{"compound": "Ni6InAl", "space_group": "P4/mmm", "method": "PBEsol+DMFT", "electronic heat capacity coefficient γ [mJ/(mol K²)]": 44.896}
{"compound": "Ni5Tl", "space_group": "Cmmm", "method": "PBEsol+DMFT", "electronic heat capacity coefficient γ [mJ/(mol K²)]": 56.424}
{"compound": "ScPtSn", "space_group": "F-43m", "method": "PET-OMAD-S (machine-learned potential)", "lowest optical phonon at the zone centre (negative if imaginary) [cm⁻¹]": 134.0, "mean linear thermal expansion coefficient at 300 K [10⁻⁶/K]": 14.75, "mean Grüneisen parameter at 300 K": 2.622, "heat capacity at constant pressure at 300 K [J/(mol K)]": 74.46, "entropy at 298.15 K [J/(mol K)]": 118.26}
{"compound": "Y2Ni2Ir5", "space_group": "R-3m", "method": "r²SCAN", "energy above hull [meV/atom]": 0.0, "cohesive energy [eV/atom]": 6.51, "states at Fermi level [per eV per atom]": 0.87, "unenhanced Sommerfeld coefficient [mJ/(mol K²)]": 18.45, "density [g/cm³]": 14.16, "formation energy with spin-orbit coupling [eV/atom]": -0.611}
{"compound": "In2AlAsSe3", "space_group": "Cm", "method": "a learned potential, harmonic, at constant volume, without any electrons' part, on a structure that the potential relaxed and DFT didn't", "harmonic heat capacity at 298 K by a learned potential [J/(mol K)]": 162.4}
{"compound": "CuSeO3·2H2O", "space_group": "P212121", "method": "r²SCAN", "isochoric heat capacity (50 K) [J/(mol K)]": 30, "isochoric heat capacity (100 K) [J/(mol K)]": 70, "isochoric heat capacity (200 K) [J/(mol K)]": 124, "isochoric heat capacity (298 K) [J/(mol K)]": 158, "isochoric heat capacity (600 K) [J/(mol K)]": 207, "isochoric heat capacity (1000 K) [J/(mol K)]": 232}
{"compound": "Ag3VTe4", "space_group": "P-43m", "method": "PBEsol", "lowest optical phonon at the zone centre (negative if imaginary) [cm⁻¹]": 35.24, "mean linear thermal expansion coefficient at 300 K [10⁻⁶/K]": 9.226, "mean Grüneisen parameter at 300 K": 0.463, "heat capacity at constant pressure at 300 K [J/(mol K)]": 192.72, "entropy at 298.15 K [J/(mol K)]": 349.28, "birefringence (extraordinary less ordinary index)": 0.000}
{"compound": "Sc5Co4Ir", "space_group": "P4/mmm", "method": "r²SCAN", "energy above hull [meV/atom]": 15, "cohesive energy [eV/atom]": 5.08, "states at Fermi level [per eV per atom]": 0.25, "unenhanced Sommerfeld coefficient [mJ/(mol K²)]": 5.9, "density [g/cm³]": 6.91, "formation energy with spin-orbit coupling [eV/atom]": -0.464}
{"compound": "InGaAsP", "space_group": "R3m", "method": "r2SCAN+rVV10", "isochoric heat capacity (50 K) [J/(mol K)]": 28.4, "isochoric heat capacity (100 K) [J/(mol K)]": 56.4, "isochoric heat capacity (200 K) [J/(mol K)]": 83.2, "isochoric heat capacity (298 K) [J/(mol K)]": 91.6, "isochoric heat capacity (600 K) [J/(mol K)]": 97.6, "isochoric heat capacity (1000 K) [J/(mol K)]": 98.8}
{"compound": "Y2Sc3Rh2", "space_group": "C2/m", "method": "r²SCAN", "energy above hull [meV/atom]": 27, "cohesive energy [eV/atom]": 5.06, "states at Fermi level [per eV per atom]": 0.97, "unenhanced Sommerfeld coefficient [mJ/(mol K²)]": 16.03, "density [g/cm³]": 5.35}
{"compound": "VWMoGe6", "space_group": "Fmm2", "method": "PBEsol+DMFT", "electronic heat capacity coefficient γ [mJ/(mol K²)]": 11.052}
{"compound": "CdTiGa2", "space_group": "P4/mmm", "method": "PBEsol+DMFT", "electronic heat capacity coefficient γ [mJ/(mol K²)]": 3.828}
{"compound": "Nb3MnFe8", "space_group": "R3m", "method": "r²SCAN", "energy above hull [meV/atom]": 4, "cohesive energy [eV/atom]": 5.04, "states at Fermi level [per eV per atom]": 0.73, "unenhanced Sommerfeld coefficient [mJ/(mol K²)]": 20.8, "density [g/cm³]": 8.06}
{"compound": "In31.7Si6.9O61.4 glass", "method": "r2SCAN+rVV10", "remark": "a learned potential made the glass", "vibrational entropy at 300 K [k_B per atom]": 2.53, "zero-point energy [meV/atom]": 68.7}
{"compound": "Cs2V4O9", "space_group": "P42/m", "method": "r2SCAN+U", "vibrational entropy (50 K) [J/(mol K)]": 50, "vibrational entropy (100 K) [J/(mol K)]": 123, "vibrational entropy (200 K) [J/(mol K)]": 252, "vibrational entropy (298 K) [J/(mol K)]": 354, "vibrational entropy (600 K) [J/(mol K)]": 574, "vibrational entropy (1000 K) [J/(mol K)]": 754}
{"compound": "VSiO(PO4)2", "space_group": "P4/ncc", "method": "r2SCAN+U", "vibrational entropy (50 K) [J/(mol K)]": 12, "vibrational entropy (100 K) [J/(mol K)]": 46, "vibrational entropy (200 K) [J/(mol K)]": 121, "vibrational entropy (298 K) [J/(mol K)]": 191, "vibrational entropy (600 K) [J/(mol K)]": 358, "vibrational entropy (1000 K) [J/(mol K)]": 506}
{"compound": "HfZr5N6", "space_group": "C2/m", "method": "r2SCAN, harmonic, at constant volume", "harmonic heat capacity at 298 K by r2SCAN [J/(mol K)]": 238}
{"compound": "Cu2Ge", "space_group": "P-62m", "method": "r²SCAN", "energy above hull [meV/atom]": 120, "cohesive energy [eV/atom]": 3.77, "states at Fermi level [per eV per atom]": 0.27, "unenhanced Sommerfeld coefficient [mJ/(mol K²)]": 1.89, "density [g/cm³]": 8.41}
{"compound": "SrPtZn2Ga", "space_group": "Imm2", "method": "r²SCAN", "energy above hull [meV/atom]": 78, "cohesive energy [eV/atom]": 3.20, "states at Fermi level [per eV per atom]": 0.38, "unenhanced Sommerfeld coefficient [mJ/(mol K²)]": 4.45, "density [g/cm³]": 8.06, "formation energy with spin-orbit coupling [eV/atom]": -0.532}
{"compound": "Y2IrPdGa4", "space_group": "Amm2", "method": "r²SCAN", "energy above hull [meV/atom]": 9, "cohesive energy [eV/atom]": 4.70, "states at Fermi level [per eV per atom]": 0.48, "unenhanced Sommerfeld coefficient [mJ/(mol K²)]": 9.04, "density [g/cm³]": 8.59, "formation energy with spin-orbit coupling [eV/atom]": -0.843}
{"compound": "PdPt2Sb2", "space_group": "R-3m", "system": "+1% uniaxial strain along [1-100]", "method": "PBEsol+DMFT", "electronic heat capacity coefficient γ [mJ/(mol K²)]": 4.270}
{"compound": "MoP (molybdenum phosphide)", "space_group": "I41md", "method": "PBEsol+DMFT", "electronic heat capacity coefficient γ [mJ/(mol K²)]": 3.462, "lab value": "MoP (P-6m2): Sommerfeld coefficient = 2.38 mJ/(mol K²) (from the heat capacity, on a single crystal)"}
{"compound": "Zr3Co2Ga3", "space_group": "P-62m", "method": "PBEsol+DMFT", "electronic heat capacity coefficient γ [mJ/(mol K²)]": 12.816}
{"compound": "Ti2CuAl2", "space_group": "I4mm", "method": "PBEsol+DMFT", "electronic heat capacity coefficient γ [mJ/(mol K²)]": 10.685}
{"compound": "BaSrPtGe", "space_group": "R3m", "method": "r2SCAN+rVV10", "energy above hull [meV/atom]": 101, "cohesive energy [eV/atom]": 4.34, "states at Fermi level [per eV per atom]": 0.46, "unenhanced Sommerfeld coefficient [mJ/(mol K²)]": 4.32, "density [g/cm³]": 5.74, "formation energy with spin-orbit coupling [eV/atom]": -0.734}
{"compound": "La5RuSe4", "space_group": "I4/m", "method": "r2SCAN+rVV10", "energy above hull [meV/atom]": 19, "cohesive energy [eV/atom]": 5.71, "states at Fermi level [per eV per atom]": 0.93, "unenhanced Sommerfeld coefficient [mJ/(mol K²)]": 22.0, "density [g/cm³]": 6.51}
{"compound": "TiNbRu", "space_group": "Cmcm", "method": "r²SCAN", "energy above hull [meV/atom]": 34, "cohesive energy [eV/atom]": 6.33, "states at Fermi level [per eV per atom]": 0.41, "unenhanced Sommerfeld coefficient [mJ/(mol K²)]": 2.88, "density [g/cm³]": 8.53}
{"compound": "Ti2MnPd9", "space_group": "P4/mmm", "method": "r²SCAN", "energy above hull [meV/atom]": 0.0, "cohesive energy [eV/atom]": 4.70, "states at Fermi level [per eV per atom]": 0.42, "unenhanced Sommerfeld coefficient [mJ/(mol K²)]": 11.9, "density [g/cm³]": 10.36}
{"compound": "Ba2CuO3", "space_group": "Immm", "system": "-0.75% biaxial strain in the (001) plane", "method": "PBEsol+DMFT", "electronic heat capacity coefficient γ [mJ/(mol K²)]": 2.022}
{"compound": "Pd5Bi3", "space_group": "Cmcm", "method": "r²SCAN", "energy above hull [meV/atom]": 57, "cohesive energy [eV/atom]": 3.64, "states at Fermi level [per eV per atom]": 0.52, "unenhanced Sommerfeld coefficient [mJ/(mol K²)]": 9.84, "density [g/cm³]": 12.45, "formation energy with spin-orbit coupling [eV/atom]": -0.149}
{"compound": "Ir3Pd", "space_group": "Pmmn", "method": "PBEsol+DMFT", "electronic heat capacity coefficient γ [mJ/(mol K²)]": 16.448}
{"compound": "Cs3RbTl2F9", "space_group": "P-3m1", "method": "r²SCAN", "energy above hull [meV/atom]": 66, "cohesive energy [eV/atom]": 3.52, "states at Fermi level [per eV per atom]": 0.12, "unenhanced Sommerfeld coefficient [mJ/(mol K²)]": 4.2, "density [g/cm³]": 5.46, "formation energy with spin-orbit coupling [eV/atom]": -2.508}